Calculated properties

According to DFT (r2SCAN), Ca6Pt2In (Immm) has a hull distance of 45 meV/atom, an atomisation energy per atom of 3.59 eV atom⁻¹, a total DOS at the Fermi energy of 0.59 per eV per atom, a bare Sommerfeld coefficient of 12.60 mJ/(mol K²), a crystallographic density Dx of 4.76 g/cm³ and a heat of formation with spin-orbit effects included of -0.653 eV atom⁻¹.

At the PBEsol+DMFT level, tetragonal YNiLiSi2 (I-4m2) shows a linear specific heat coefficient γ of 5.070 mJ/(mol K²).

According to DFT (r2SCAN), orthorhombic Tm4Zn5Ge6 (Cmc21) has a hull distance of 0.0 meV/atom, a total DOS at the Fermi energy of 0.07 per eV per atom, a bare Sommerfeld coefficient of 2.6 mJ/(mol K²) and a crystallographic density Dx of 8.29 g/cm³.

According to r2SCAN+rVV10, harmonic, orthorhombic Sr5Ge2Te2 (Cmce) has a r2SCAN ratio of the top to the bottom of the first phonon gap (1 if gapless) of 1, a zero-point energy (r2SCAN) of 19.9 meV/atom and a vibrational entropy S_vib at 298 K (r2SCAN) of 387.9 J/(mol K).

According to PBEsol+DMFT, Ta2NbSe3 (R32) has a linear specific heat coefficient γ of 11.616 mJ/(mol K²).

According to DFT (PBEsol), hexagonal lithium phosphide (Li3P) (P63/mmc) has a S(298.15 K) of 80.24 J/(mol K).

At the PBEsol+DMFT level, MoIrGe (F-43m) shows a linear specific heat coefficient γ of 7.668 mJ/(mol K²).

According to DFT (r2SCAN), monoclinic Ho2CuB4O10 (P21/c) has a Cv(50 K) of 27 J/(mol K), a Cv(100 K) of 80 J/(mol K), a Cv(200 K) of 177 J/(mol K), a Cv(298 K) of 250 J/(mol K), a Cv(600 K) of 357 J/(mol K) and a Cv(1000 K) of 398 J/(mol K).

At the r2SCAN+rVV10 level, a-Si0.5Al0.32Hf0.18OxNy (N/(N+O) = 0.5) (remark: a learned potential made the glass) shows a S_vib at T = 300 K of 1.64 k_B per atom and a ZPVE of 96.5 meV/atom.

According to DFT (r2SCAN), monoclinic Y6Pd2O (P21/c) has a hull distance of 26 meV/atom, an atomisation energy per atom of 5.09 eV atom⁻¹, a total DOS at the Fermi energy of 0.84 per eV per atom, a bare Sommerfeld coefficient of 17.82 mJ/(mol K²) and a crystallographic density Dx of 5.81 g/cm³.

According to DFT (r2SCAN), A15 V3Au (Pm-3n) has an orientation-averaged linear thermal expansion coefficient αL(300 K) of 7.733 ppm/°C, a macroscopic Grüneisen parameter at 300 K of 1.704, a CP(T = 300 K) of 98.36 J/(mol K) and a S(298.15 K) of 126.60 J/(mol K).

According to r2SCAN+rVV10, a-B0.68Na0.17P0.15O1.48 (remark: a learned potential made the glass) has a S_vib at T = 300 K of 1.67 k_B per atom and a ZPVE of 118 meV/atom.

According to DFT (r2SCAN), tetragonal YSnGe2 (P4/mmm) has a hull distance of 166 meV/atom, an atomisation energy per atom of 4.13 eV atom⁻¹, a total DOS at the Fermi energy of 0.48 per eV per atom, a bare Sommerfeld coefficient of 4.52 mJ/(mol K²), a crystallographic density Dx of 6.70 g/cm³ and a heat of formation with spin-orbit effects included of -0.350 eV atom⁻¹.

According to DFT (r2SCAN), Sc2ZrAg6 (C2/m) has a hull distance of 102 meV/atom, an atomisation energy per atom of 3.56 eV atom⁻¹, a total DOS at the Fermi energy of 0.45 per eV per atom, a bare Sommerfeld coefficient of 9.63 mJ/(mol K²) and a crystallographic density Dx of 8.08 g/cm³.

At the PBEsol+DMFT level, tetragonal FeIr2Rh (I-4m2) (at 6 GPa) shows a linear specific heat coefficient γ of 33.680 mJ/(mol K²).

At the DFT (r2SCAN) level, rhombohedral YAsO3 (R3m) shows a vibrational entropy at 50 K of 11.5 J/(mol K), a vibrational entropy at 100 K of 35.0 J/(mol K), a vibrational entropy at 200 K of 78.5 J/(mol K), a vibrational entropy at 298 K of 114.0 J/(mol K), a vibrational entropy at 600 K of 189.5 J/(mol K) and a vibrational entropy at 1000 K of 250.5 J/(mol K).

At the r2SCAN+U level, BiMnO(PO4) (P21/c) shows a Cv(50 K) of 31.2 J/(mol K), a Cv(100 K) of 70.4 J/(mol K), a Cv(200 K) of 117.6 J/(mol K), a Cv(298 K) of 144.0 J/(mol K), a Cv(600 K) of 179.2 J/(mol K) and a Cv(1000 K) of 191.2 J/(mol K).

According to PBEsol+DMFT, monoclinic ordered Hf0.5Ti0.5Au (C2/m) (+3.6% uniaxial strain along [100], other dimensions held) has a linear specific heat coefficient γ of 14.258 mJ/(mol K²).

At the DFT (r2SCAN) level, orthorhombic Zr2RhSi (Pmc21) shows a hull distance of 82 meV/atom, an atomisation energy per atom of 6.26 eV atom⁻¹, a total DOS at the Fermi energy of 0.80 per eV per atom, a bare Sommerfeld coefficient of 7.48 mJ/(mol K²) and a crystallographic density Dx of 7.10 g/cm³.

According to DFT (r2SCAN), tetragonal YRu4Ge6 (I-42m) has a hull distance of 62 meV/atom, an atomisation energy per atom of 5.21 eV atom⁻¹, a total DOS at the Fermi energy of 0.61 per eV per atom, a bare Sommerfeld coefficient of 15.7 mJ/(mol K²) and a crystallographic density Dx of 8.08 g/cm³.

At the PBEsol+DMFT level, trigonal Fe6BN2 (P-31m) (at 15 GPa) shows a linear specific heat coefficient γ of 79.722 mJ/(mol K²).

At the DFT (r2SCAN) level, orthorhombic ScHf3N (Pmn21) shows a hull distance of 73 meV/atom, an atomisation energy per atom of 6.39 eV atom⁻¹, a total DOS at the Fermi energy of 0.68 per eV per atom, a bare Sommerfeld coefficient of 8.05 mJ/(mol K²), a crystallographic density Dx of 10.57 g/cm³ and a heat of formation with spin-orbit effects included of -0.809 eV atom⁻¹.

At the r2SCAN+rVV10 level, triclinic Co(CH4N2S)2(SCN)2 (P-1) shows a Cv(50 K) of 74 J/(mol K), a Cv(100 K) of 150 J/(mol K), a Cv(200 K) of 244 J/(mol K), a Cv(298 K) of 306 J/(mol K), a Cv(600 K) of 407 J/(mol K) and a Cv(1000 K) of 469 J/(mol K).

At the DFT (r2SCAN) level, tetragonal NaTcRhP2 (I-4m2) shows a hull distance of 0.0 meV/atom, an atomisation energy per atom of 4.64 eV atom⁻¹, a total DOS at the Fermi energy of 0.54 per eV per atom, a bare Sommerfeld coefficient of 6.35 mJ/(mol K²) and a crystallographic density Dx of 6.05 g/cm³.

At the DFT (r2SCAN) level, rhombohedral Zr3O (R32) shows a Cv(50 K) of 18.4 J/(mol K), a Cv(100 K) of 50.0 J/(mol K), a Cv(200 K) of 78.4 J/(mol K), a Cv(298 K) of 88.4 J/(mol K), a Cv(600 K) of 96.8 J/(mol K) and a Cv(1000 K) of 98.8 J/(mol K).

At the DFT (r2SCAN) level, hexagonal ErZnIn (P63/mmc) shows a hull distance of 53 meV/atom, a total DOS at the Fermi energy of 0.59 per eV per atom, a bare Sommerfeld coefficient of 4.14 mJ/(mol K²) and a crystallographic density Dx of 8.79 g/cm³.

According to DFT (r2SCAN), Cu4Si (Imma) has a hull distance of 88 meV/atom, an atomisation energy per atom of 4.04 eV atom⁻¹, a total DOS at the Fermi energy of 0.27 per eV per atom, a bare Sommerfeld coefficient of 3.20 mJ/(mol K²) and a crystallographic density Dx of 8.01 g/cm³. When Cu4Si (phase not stated) is measured, the density is 7.53 g/cm³.

According to DFT (r2SCAN), RhSnSbO6 (P42nm) has a Cv(50 K) of 16.2 J/(mol K), a Cv(100 K) of 58.5 J/(mol K), a Cv(200 K) of 123.3 J/(mol K), a Cv(298 K) of 161.1 J/(mol K), a Cv(600 K) of 204.3 J/(mol K) and a Cv(1000 K) of 216.9 J/(mol K).

According to DFT (r2SCAN), orthorhombic LaYSc2 (Amm2) has a hull distance of 71 meV/atom, an atomisation energy per atom of 3.96 eV atom⁻¹, a total DOS at the Fermi energy of 1.01 per eV per atom, a bare Sommerfeld coefficient of 9.48 mJ/(mol K²) and a crystallographic density Dx of 4.32 g/cm³.

According to DFT (r2SCAN), RbInP2O7 (P21/c) has a vibrational entropy at 50 K of 25 J/(mol K), a vibrational entropy at 100 K of 72 J/(mol K), a vibrational entropy at 200 K of 154 J/(mol K), a vibrational entropy at 298 K of 220 J/(mol K), a vibrational entropy at 600 K of 370 J/(mol K) and a vibrational entropy at 1000 K of 497 J/(mol K).

According to DFT (r2SCAN), anti-CdI2-type dititanium oxide (Ti2O) has a heat capacity Cp at 300 K of 63.3 J/(mol K), a specific heat c at T = 300 K of 0.567 J/g·K and an electronic specific heat Cel of 0.6 J/(mol K).

According to DFT (PBEsol), arsenopyrite iron arsenic sulfide (FeAsS) has a lowest zone-center optical phonon frequency (negative if imaginary) of 142.8 cm-1, an orientation-averaged linear thermal expansion coefficient αL(300 K) of 7.144 ppm/°C, a macroscopic Grüneisen parameter at 300 K of 1.398, a CP(T = 300 K) of 63.78 J/(mol K) and a S(298.15 K) of 61.14 J/(mol K). Experimentally, it has a linear thermal expansion coefficient of 10.3 10⁻⁶/K (300 to 673 K, in situ synchrotron X-ray diffraction), a heat capacity of 68.43 J/(mol K) (298.15 K, calorimetry from 5 K to above 600 K) and a standard entropy of 68.5 J/(mol K) (arsenopyrite, 298 K).